DFT results

| compound | space group | theory | mean atomic volume [Å³ per atom] | experiment |
|---|---|---|---|---|
| Bi$_{2}$FeGaO$_{6}$ | P1 | r²SCAN+U | 13.4 | - |
| Ag$_{3}$Cd$_{3}$Ga$_{4}$Te$_{10}$ | R32 | r²SCAN+rVV10 | 29.9 | - |
| NaGa(NH$_{2}$)$_{4}$ | P2$_{1}$/c | r²SCAN+rVV10 | 9.6 | volume = 10.40 Å³/atom (diffraction) |
| K$_{2}$UTaO$_{6}$ | Fm$\bar{3}$m | r²SCAN+U | 14.3 | - |
| CaY2O4 | Fd-3m | r²SCAN-L | 15.7 | - |
| Ca3NiH | Cmcm | r2SCAN meta-GGA | 22.5 | - |
| Na$_{3}$Fe$_{3}$(PO$_{4}$)$_{4}$ | C2/c | r²SCAN+U | 12.8 | volume = 12.72 Å³/atom (diffraction) |
| K$_{3}$B$_{6}$O$_{10}$Br | R3m | HSE06+D3 | 12.8 | volume = 13.12 Å³/atom (296 K, diffraction) |